DFT results

D019 Ti3Al by SevenNet-0 (machine-learned potential) → ΔH_f -0.33 eV atom⁻¹; vs experimental value: formation enthalpy = -101.2 kJ/mol (from fcc Al and alpha-Ti)
ZnCd2HgS3Se [Pm] by SevenNet-l3i5 (machine-learned potential) → volume 25.7 Å3/atom
NaSbTi2O6 [C2/m] by HSE06 → volume 14.7 Å3/atom
Na12Ce7O19(O2) [P1] by r²SCAN → STH binding energy 1.04 eV, depth of the hole polaron level 2.21 eV
Li3CoCr3O8 [R-3m] by r²SCAN+U → net spin moment 0.00 μB/atom
C6H5HgN5S2 [C2/c] by r²SCAN+rVV10 → formation energy relative to the convex hull 239 meV per atom, atomization energy per atom 4.61 eV atom⁻¹, mass per unit volume 2.68 g/cc, formation energy E_f calculated with spin–orbit coupling (SOC) 0.060 eV atom⁻¹
YPt2In [P2_1/m], (0 1 0) slab, film 4.4 angstroms in thickness by r²SCAN → surface energy per unit area 1.14 J/m²
Cs5SbSe4Cl2 [Amm2] by r²SCAN+rVV10 → formation energy relative to the convex hull 76 meV per atom, atomization energy per atom 3.10 eV atom⁻¹, mass per unit volume 3.82 g/cc, formation energy E_f calculated with spin–orbit coupling (SOC) -1.428 eV atom⁻¹
β-BaB2O4 by r²SCAN (remark: without LO-TO splitting) → highest phonon wavenumber at q = 0 (without LO–TO splitting) 1548 1/cm
CrCoPt2 [P4/mmm] by HSE06 (remark: doubtful: the cell isn't fully relaxed) → lowest zone-center optical phonon frequency (negative if imaginary) 120.2 1/cm
Bi2IrO6 [Pc] by r²SCAN → avg. Bader charge (Bi) 2.03 e, avg. Bader charge (Ir) 2.27 e, avg. Bader charge (O) -1.05 e
CuMoO4 [P2_1/c] by r²SCAN → formation energy relative to the convex hull 0.0 meV per atom, atomization energy per atom 5.13 eV atom⁻¹, mass per unit volume 4.76 g/cc
Ge2SSe [Pmc2_1] by GW (G0W0 from PBE) → calculated bandgap 1.33 eV; vs experimental value: Ge2SSe (alloy, Pnma): band gap = 1.38 eV (polarised absorption and photoreflectance)
C12H9Br2NO2S [P-1] by r²SCAN+rVV10 → number of electrons in occupied 2p states per N atom 3.8, barycentre of the filled part of the N 2p band referenced to the valence band edge E_v -5.59 eV, number of electrons in occupied 3p states per S atom 1.5, barycentre of the filled part of the S 3p band referenced to the valence band edge E_v -7.70 eV, number of electrons in occupied 4p states per Br atom 5.0, barycentre of the filled part of the Br 4p band referenced to the valence band edge E_v -2.40 eV
VNi15Cu4 [P4/mmm] by r²SCAN → smallest nickel–nickel separation d_min 2.46 Å, closest V–Ni contact distance 2.46 Å, closest Ni–Cu contact distance 2.47 Å
Ni5GaAs [P4/mmm] by HSE06 → volume 11.9 Å3/atom
Mg3Mo–a-HfSiO4 interface by r²SCAN with HSE06 band edges (remark: a learned potential made the glass; doubtful) → p-type barrier height 5.007 eV
Mg4ZrPt5 [P4/mmm] by r²SCAN → ΔH_f -0.93 eV atom⁻¹
BaSrCa2Sb2O [I4mm] by r²SCAN+rVV10 → vibrational free energy at 50 K 27 meV per atom, vibrational free energy at 100 K 22 meV per atom, vibrational free energy at 200 K 0.0 meV per atom, vibrational free energy at 298 K -33 meV per atom, vibrational free energy at 600 K -178 meV per atom, vibrational free energy at 1000 K -430 meV per atom
BaFe2(PO4)2 [P1] by r²SCAN+U → avg. Bader charge (Ba) 1.71 e, avg. Bader charge (Fe) 1.51 e, avg. Bader charge (P) 3.86 e, avg. Bader charge (O) -1.56 e
Y6UO12 [R-3] by r²SCAN → r2SCAN band gap without spin-orbit coupling 2.17 eV
alpha-PbO2-type MnF2 by r²SCAN+U → elastic tensor component C11 108 GPa, elastic tensor component C12 75.3 GPa, elastic tensor component C13 75.9 GPa, elastic tensor component C22 101 GPa, elastic tensor component C23 51.7 GPa, elastic tensor component C33 120 GPa
Mg (0001) on a B-ended ScB2 (11−21) substrate by r²SCAN+rVV10 → work of separation (WoS) 2.62 J/m², min(W_sep, 2γ_metal) 1.33 J/m², equilibrium wetting angle θ_eq 0 °, interfacial separation 1.51 Å
Lu2Mn2O3Se2 [I4/mmm], cell parameters taken from Lu2Fe2O3Se2 by HSE06 → maximum local spin moment 4.018 Bohr magnetons
CaMgPt [P-62m] by r²SCAN → bulk elastic modulus 68 GPa
ScSb3Se3Te3 [Pm] by r²SCAN+rVV10 → volume 29.5 Å3/atom
L12 CrPt3 [Pm-3m] by r²SCAN-L → density of states within about 0.4 eV of the Fermi energy 1.085 states/eV per atom, spin polarization near the Fermi level 53.83 %, maximum local spin moment 2.884 Bohr magnetons; vs experimental value: ordered moment = 2.22 μB (for Cr, 300 K, ordered alloy)
TiTaInC [P-6m2] by r²SCAN → V_zz(Ti) 1.97 ×10²¹ V/m², (V_xx − V_yy)/V_zz at the Ti site 0.00, magnitude of the Ti quadrupole coupling constant 11.8 MHz, highest zero-field quadrupole resonance frequency of the Ti nuclei 2.52 MHz, V_zz(Ta) 12.9 ×10²¹ V/m², (V_xx − V_yy)/V_zz at the Ta site 0.00
Pu2Si2O7 [C2/m] by r²SCAN → electron density-of-states effective mass 17 m_0, effective conduction band density of states (300 K) 1.7e+21 cm^-3, energy separation to the next conduction band of the same spin 0.05 eV, density of states effective mass of holes 34 m_0, valence-band effective DOS at room temperature 5e+21 cm^-3, E(VB) − E(VB−1) in the spin channel of the valence-band maximum 0.04 eV
Cu2O [Pn-3m], v(O)–Cl(O) complex by r²SCAN (remark: the host may rearrange around Cl_O(-1)) → E_bind (Cl(O)⁻ + v(O)⁰ → (Cl(O)–v(O))⁻, isolated defects minus complex) 0.21 eV
FeSiP [P4/nmm] by r²SCAN → mass per unit volume 5.10 g/cc, formation energy ΔE_cp relative to the most competing phases 303 meV per atom, atomization energy per atom 4.29 eV atom⁻¹, DOS at E_F 0.22 per eV per atom
γ-CuTi-type ZrAg by r²SCAN → ħω_p 4.5 eV, root-mean-square Fermi velocity 0.53 ×10⁶ m/s, ħω_ln 14 meV, ħω̄_2 17 meV, λ⟨(ħω)²⟩ 80 meV², phonon energy at which the cumulative electron-phonon coupling λ(ω) reaches half its total 15 meV